First-principles data

| crystal | space group | system | observed | theory | remark | result |
|---|---|---|---|---|---|---|
| Ba2PdPtSn4 | Amm2 | - | - | r2SCAN meta-GGA | - | states at Fermi level with spin-orbit coupling 0.36 per eV per atom |
| AgIn3As2Se2 | P-4m2 | - | - | DFT-LDA | - | lowest optical phonon at the zone centre (negative if imaginary) 30.61 cm⁻¹ |
| Cu2O(111) on LiNbO2(0001) | - | - | - | r2SCAN+rVV10 | - | work of separation 0.99 J/m²; shortest distance across 2.06 Å; interface dipole 2.72 eV |
| Y2CoIr4Si3 | P-4m2 | - | - | r2SCAN meta-GGA | - | mean Bader basin volume (Y) 14.2 Å³; mean Bader basin volume (Co) 11.8 Å³; mean Bader basin volume (Ir) 23.4 Å³; mean Bader basin volume (Si) 10.5 Å³ |
| cubic Cr4SiSe8 | F-43m, #216 | - | - | r2SCAN and PBEsol+U | - | strongest infrared line 362 cm-1; strongest infrared line's intensity 1234 km/mol; total infrared intensity 2587 km/mol; highest polar longitudinal frequency 370 cm-1 |
| triclinic C32H28Cl2CuN4 | P-1, #2 | - | - | r2SCAN+rVV10 | - | distance to the next valence band of its spin 0.19 eV; distance to the valence top of the other spin 0.20 eV |
| hexagonal intermetallic Sr3Zn2Al4 | P-6m2, #187 | - | - | r2SCAN meta-GGA | - | mean Bader basin volume (Sr) 20.6 Å³; mean Bader basin volume (Zn) 28.1 Å³; mean Bader basin volume (Al) 29.8 Å³ |
| InGaAs2(100) [zincblende (110)] on InAs(110) | - | - | - | r2SCAN+rVV10 | - | work of separation 1.46 J/m²; shortest distance across 2.47 Å; interface dipole 0.19 eV |
| hexagonal calcium nickel palladium boride CaNi3PdB | P6/mmm, #191 | - | - | r2SCAN meta-GGA | - | states at the Fermi level 0.40 per eV per atom |
| tetragonal Rb2MoCl4Br2 | I4/mmm, #139 | - | - | AM05 | - | volume 31.0 Å³ per atom |
| monoclinic GdGaGe2O7 | P2_1/c, #14 | - | - | r2SCAN meta-GGA | - | mean Bader charge (Gd) 2.27 e; mean Bader charge (Ga) 2.03 e; mean Bader charge (Ge) 2.48 e; mean Bader charge (O) -1.32 e |
| orthorhombic cesium thallium chloride Cs2TlCl5 | Pnma, #62 | - | - | r2SCAN+rVV10 | - | energy above hull 0.0 meV/atom; cohesive energy 3.05 eV/atom; density 4.20 g/cm³; formation energy with spin-orbit coupling -1.729 eV/atom |
| Ba2Ag7Ga2 | C2/m | - | - | r2SCAN meta-GGA | - | colour CIELAB (L*) 85; colour CIELAB (a*) -2; colour CIELAB (b*) 4; colour CIELAB (C*) 5 |
| Be2Zn3S5 | R3m | -1.2% uniaxial strain along [0001] | - | HSE06 hybrid DFT | - | theoretical smallest direct gap 4.072 eV |
| W | - | - | plasma energy = 7 eV (infrared surface-wave interferometry) | the bands' velocities (r2SCAN, with PBEsol's spin-orbit correction) | - | plasma energy in r2SCAN 6.77 eV |
| I-42d AgGaSe2(103) on I-42d AgInSe2(103) | - | - | - | r2SCAN+rVV10 with dielectric-dependent hybrid r2SCAN band edges | not checked against measurements | valence offset (film less substrate) -0.03 eV; conduction offset (film less substrate) 0.53 eV |
| monoclinic C20H22F4O6S2 | C2, #5 | - | - | r2SCAN+rVV10 | - | elastic constant (C46) 1.3 GPa |
| orthorhombic HfGeS4 | Cmc2_1, #36 | at 600 kelvin | - | r2SCAN+rVV10 | - | median speed (heat carriers along the best direction) 2.2 km/s; median lifetime (heat carriers along the best direction) 8.9 ps |
| monoclinic sodium tungsten oxide Na2W4O13 | C2/m, #12 | - | - | r2SCAN with spin–orbit coupling | - | undoped conductivity over relaxation time (best conducting, 900 K) 0.0014 ×10¹⁸ per Ω m s; undoped conductivity over relaxation time (second, 900 K) 0.00014 ×10¹⁸ per Ω m s; undoped conductivity over relaxation time (third, 900 K) 3e-07 ×10¹⁸ per Ω m s |
| Ni2Al | I4/mmm | - | - | HSE06 hybrid DFT | - | theoretical band gap 0.00 eV |
| Rb2RhBr2Cl4 | I4/mmm | - | - | r2SCAN+rVV10 | - | unscreened plasma energy of free electrons 1.33 eV; least unscreened plasma energy over polarisations 1.22 eV; lowest plasmon 14.72 eV; sunlight absorbed by an opaque piece 86 %; daylight through a 10 nm film 90 %; width of hyperbolic range 0.00 eV |
| hexagonal titanium nitride TiN | P-6m2, #187 | - | TiN (Fm-3m): formation enthalpy = -80 kcal/mol (298 K) | r2SCAN meta-GGA | - | formation energy -1.64 eV per atom |
| monoclinic potassium silver scandium bromide KAgSc2Br8 | P2/m, #10 | - | - | r2SCAN+rVV10 | - | volume 30.0 Å³ per atom |
| tetragonal intermetallic Y2AgGa2 | P4/mbm, #127 | - | - | r2SCAN meta-GGA | - | electrons per atom (filled shells, Ga 4p) 2.4; band centre from the Fermi level (filled shells, Ga 4p) -2.07 eV |